At the r2SCAN+U+rVV10 level, SnMoO2 [P2/c] (at 300 K) (remark: metallic, and in good metals electrons carry most of the heat; the lattice part leaves out scattering by electrons, so may be too high) shows a κ$_L$ of 7.1 W/(m K), an isotopically pure lattice thermal conductivity of 7.3 W/(m K), a lattice thermal conductivity at a grain size of 100 nm of 5.3 W/(m K), a phononic thermal diffusivity of 3.1 mm²/s, a volumetric heat capacity at constant volume of 2.29 MJ/(m³ K) and a heat-capacity-weighted anharmonic linewidth-to-frequency ratio in percent of 1.9.
At the DFT-r2SCAN level, substitutional magnesium on the nickel site (Mg$_{Ni}$) in Ni$_2$FeO$_4$ [Fd$\bar{3}$m, #227] (with 25% magnesium) (remark: doubtful: two programs disagree under PBEsol) shows an a of 8.241 Å and a relative change in mean atomic volume of 0.168 %.
According to DFT-r2SCAN, Sc5GeS5 [C2/m] has an unscreened plasma frequency of 3.0 eV, an rms electron speed at E$_F$ of 0.56 ×10⁶ m/s, a ħω_ln of 27 meV, a λ-weighted rms phonon frequency √⟨ω²⟩ of 29 meV, an EPC constant λ × second moment of the phonon energy ⟨ω²⟩ of 150 meV² and a phonon energy at 50% of the integrated e-ph coupling strength λ of 30 meV.
At the DFT-r2SCAN level, Ti$_4$ZnN$_3$ [P6$_3$/mmc, #194] shows a modulus of elasticity in shear of 125 GPa and a Young's modulus of elasticity of 310 GPa.
According to DFT-HSE06, TiAu$_2$Te$_3$ [C2/m, #12] has a theoretical minimum direct energy gap of 0.58 eV, a theoretical energy gap including spin-orbit interaction of 0.39 eV and a theoretical minimum direct band gap with spin-orbit coupling of 0.58 eV.
According to r2SCAN+rVV10, SnF4 [P21/c] has an average volume of tin atoms by Bader partitioning of 9.5 Å³ and an average volume of fluorine atoms by Bader partitioning of 14.4 Å³.
According to r2SCAN with HSE06 band edges, substitutional zirconium on the scandium site (Zr$_{Sc}$) in ScY$_3$O$_6$ [R$\bar{3}$, #148] (on the 3b lattice site at 0, 0, 0.5) has a ZPL energy for hole capture by the 0 charge state of 5.24 eV, a reorganization energy for hole capture by the q = 0 defect of 1.46 eV, an average phonon energy for hole capture in charge state 0 of 52 meV, a lower bound on the electron–phonon coupling strength (Huang–Rhys S) for hole capture at defect charge 0 of 28.3 and an E$_{em}$ (radiative h⁺ capture, initial charge 0) of 3.78 eV.
At the DFT-r2SCAN level, Ba2In6Ge3 [P-62m] shows an ε″ (interband, 3 eV) of 18 and an ε″ (interband, 5 eV) of 3.6.
At the DFT-HSE06 level, Mg$_2$I$_3$Cl [C2/m, #12] shows a theoretical monolayer band gap of 4.81 eV.
According to r2SCAN shifted to the HSE06 gap, Na2NHSO3 [Pccn] has a long-wavelength refractive index of 1.54, an ion-clamped dielectric constant of 2.36, a real part of the complex refractive index at 589 nm of 1.55, a long-wavelength birefringence of 0.025, a birefringence Δn at 589 nm of 0.027 and a ν$_d$ of 68.
According to PBE0, YInSc$_3$N$_5$ [Imm2, #44] has a lowest zone-center optical phonon frequency (negative if imaginary) of 104.9 1/cm.
At the DFT-r2SCAN level, Lu$_3$C [Immm, #71] (using the Y$_3$C cell parameters) shows a lowest zone-center optical phonon frequency (negative if imaginary) of 79.35 1/cm.
According to DFT-r2SCAN, TiRhBiO$_6$ [P312, #149] has an atomic volume of 12 Å³ per atom.
According to DFT-r2SCAN, MnP-type NiGe(210) (spin-restricted) has a work function Φ of 5.0 eV.
According to r2SCAN+rVV10, C10H9ClN4S [P-1] has a bulk modulus divided by modulus of rigidity of 2.81, a longitudinal wave speed c$_L$ of 3.29 km s⁻¹, a transverse speed of sound of 1.62 km s⁻¹, a mean sound speed of 1.82 km s⁻¹, a T$_D$ of 244 K and a minimum lattice thermal conductivity of 0.74 W/(m K).
According to DFT (LDA), orthorhombic Mo$_2$C has an a of 4.680 Å, a unit-cell edge length b of 5.977 Å and a cell parameter along the c axis of 5.151 Å. In experiments on it, a = 4.733, b = 6.029, c = 5.205 Å (orthorhombic beta phase, 300 K, Pbcn setting, powder XRD, on the paper's own axes).
At the DFT-r2SCAN level, LuScNi4 [F-43m] shows a formation enthalpy of -0.5 eV per atom.
At the DFT-r2SCAN level, Pb$_2$Zn$_2$Rb$_3$Cs [Pm, #6] shows an occupation n_5p per Cs atom of 6.0, an occupied Cs 5p band centre relative to the VBM of -10.16 eV, an occupation n_4p per Rb atom of 6.0, an occupied Rb 4p band centre relative to the VBM of -12.77 eV, an occupation n_3d per Zn atom of 10 and an occupied Zn 3d band centre relative to the VBM of -7.08 eV.
At the r2SCAN+U level, RbLiUBr6 [P-31c] shows an energy above hull (E$_{hull}$) of 16 meV per atom and a ρ of 3.95 g/cm³.
According to DFT-r2SCAN, RhLaO$_3$ [Pnma, #62] has a La a-axis RMS displacement at 298 K of 0.074 Å, a u$_{rms}$(La) along b at 298 K of 0.071 Å, a root mean square atomic displacement (La, ∥ c, 298 K) of 0.074 Å, a Rh a-axis RMS displacement at 298 K of 0.057 Å, a u$_{rms}$(Rh) along b at 298 K of 0.055 Å and a root mean square atomic displacement (Rh, ∥ c, 298 K) of 0.058 Å.
According to DFT-r2SCAN, AgNi$_3$Sr$_2$As$_4$ [P$\bar{4}$m2, #115] has a reflectance dip wavelength of 480 nm and a reflectance at the dip of 22 %.
At the DFT-HSE06 level, the (001) surface of Pt4NiCu4 [I4/mmm] (3.7 Å film) shows a work function Φ of 5.1 eV.
According to r2SCAN+rVV10, La$_2$LiRbSe$_4$ [Cmcm, #63] (at a temperature of 300 K) has a third- to second-order force ratio F$_3$/F$_2$ in percent at classical thermal displacements of 21, a percentage contribution of four-phonon processes to the scattering of heat-carrying phonons of 16 and a 100 × κ$_C$/(κ$_P$ + κ$_C$) of 7.
At the r2SCAN+rVV10 level, electron self-trapping in HgMgSe$_2$ [P$\bar{4}$m2, #115] (remark: no self-trapped carrier was found) shows an energy gain upon self-trapping of 0.00 eV.